Compound	Space group	Theory	Remark	Pugh's ratio B/G	Longitudinal speed of sound [km/s]	v$_t$ [km/s]	Debye velocity [km/s]	T$_{Debye}$ [K]	Minimum lattice thermal conductivity κ$_{min}$ [W/m·K]	measured
Y$_2$RhAl$_3$	No. 194	r2SCAN meta-GGA	metallic, and in good metals electrons carry most of the heat	1.56	6.02	3.54	3.92	436	1.0	-
CuP3O9	Cc	r2SCAN meta-GGA	-	1.35	6.53	3.98	4.40	576	1.6	-
La$_4$Sb$_2$AsP	No. 10	r2SCAN+rVV10	metallic, and in good metals electrons carry most of the heat	1.69	4.42	2.55	2.83	266	0.53	-
TiCrRuGa	F-43m	r2SCAN meta-GGA	metallic, and in good metals electrons carry most of the heat	1.79	6.30	3.57	3.97	489	1.3	-
Sc$_2$GaSb	No. 63	r2SCAN meta-GGA	metallic, and in good metals electrons carry most of the heat	1.62	5.03	2.93	3.25	341	0.75	-
VCoIr2	P4/mmm	r2SCAN meta-GGA	metallic, and in good metals electrons carry most of the heat	1.59	5.68	3.32	3.68	467	1.2	-
V$_5$Mo$_4$	No. 139	r2SCAN meta-GGA	metallic, and in good metals electrons carry most of the heat	4.20	6.02	2.56	2.89	356	1.1	-
YCuAsO	No. 129	r2SCAN meta-GGA	metallic, and in good metals electrons carry most of the heat	2.60	4.63	2.34	2.62	308	0.81	-
PbSe	No. 186	r2SCAN+rVV10	-	1.75	2.78	1.58	1.76	169	0.35	PbSe (Fm-3m): longitudinal speed of sound = 3200 m/s, or 3.2 km/s (300 K, ultrasonic pulse-echo), mean speed of sound = 1.805 km/s (polycrystal, 295 K, ultrasonic pulse-echo), Debye temperature = 138 K (200 K, calorimetric); PbSe (NaCl type, Fm-3m): transverse speed of sound = 1760 m/s
Ca$_2$Ga$_2$O$_2$Se$_3$	No. 164	r2SCAN+rVV10	-	1.68	4.16	2.40	2.66	289	0.66	-
CaYCuZn	No. 99	r2SCAN meta-GGA	metallic, and in good metals electrons carry most of the heat	1.75	4.30	2.45	2.72	287	0.64	-
Y$_2$AuIn	No. 38	r2SCAN meta-GGA	metallic, and in good metals electrons carry most of the heat	2.17	3.90	2.08	2.32	234	0.51	-
Ni$_7$AlAs$_2$	No. 139	r2SCAN meta-GGA	metallic, and in good metals electrons carry most of the heat	2.53	5.90	3.00	3.36	434	1.2	-
Sr$_7$Sb$_3$O$_2$	No. 139	r2SCAN+rVV10	metallic, and in good metals electrons carry most of the heat	1.75	4.12	2.35	2.61	254	0.52	-
Sc3ZrFe8	R3m	r2SCAN meta-GGA	metallic, and in good metals electrons carry most of the heat	1.76	6.08	3.46	3.84	468	1.2	-
YV2B6	P6/mmm	r2SCAN meta-GGA	metallic, and in good metals electrons carry most of the heat	1.07	9.55	6.16	6.76	956	2.7	-
Zr$_3$NiAl$_2$N	No. 227	r2SCAN meta-GGA	metallic, and in good metals electrons carry most of the heat	1.42	7.17	4.32	4.78	571	1.4	-
CrNb$_2$Te$_4$	No. 12	r2SCAN meta-GGA	metallic, and in good metals electrons carry most of the heat	1.80	3.90	2.20	2.45	251	0.55	-
MgRuZn$_4$	No. 71	r2SCAN meta-GGA	metallic, and in good metals electrons carry most of the heat	1.70	5.31	3.05	3.39	417	1.1	-
Zr$_6$Co$_5$Ru	No. 65	r2SCAN meta-GGA	metallic, and in good metals electrons carry most of the heat	2.08	5.45	2.95	3.29	384	0.97	-
Mg$_{13}$Ag$_2$	No. 2	r2SCAN meta-GGA	metallic, and in good metals electrons carry most of the heat	2.50	4.90	2.50	2.80	301	0.72	-
V$_6$IrPt	No. 200	r2SCAN meta-GGA	metallic, and in good metals electrons carry most of the heat	2.04	6.19	3.37	3.76	470	1.3	-
rhombohedral CrBr$_3$	-	r2SCAN+U+rVV10	-	1.64	2.91	1.69	1.87	187	0.39	-
Y$_2$Pt$_3$Al$_5$	No. 36	r2SCAN meta-GGA	metallic, and in good metals electrons carry most of the heat	2.45	4.79	2.46	2.76	313	0.79	-
HfZrBiP	No. 186	r2SCAN meta-GGA	metallic, and in good metals electrons carry most of the heat	1.70	4.61	2.65	2.94	314	0.71	-
Au$_2$InGe	No. 59	r2SCAN meta-GGA	metallic, and in good metals electrons carry most of the heat	4.21	3.25	1.38	1.56	169	0.44	-
Ag2Sc2SnS6	C2/m	r2SCAN meta-GGA	-	2.33	3.64	1.90	2.13	228	0.54	-
La$_7$Y	No. 225	r2SCAN meta-GGA	metallic, and in good metals electrons carry most of the heat	1.97	2.64	1.45	1.62	145	0.28	-
CaLaPt2As2	P-3m1	r2SCAN meta-GGA	metallic, and in good metals electrons carry most of the heat	2.40	4.05	2.09	2.34	249	0.58	-
vacancy-ordered double perovskite Cl6Cs2Pt	-	r2SCAN+rVV10	-	1.77	2.56	1.45	1.62	157	0.32	-
C$_{13}$H$_{13}$NO$_2$S	No. 4	r2SCAN+rVV10	-	2.87	3.55	1.73	1.94	274	0.87	-
Cu$_2$WS$_4$	No. 111	r2SCAN+rVV10	-	1.55	3.37	1.99	2.20	236	0.53	-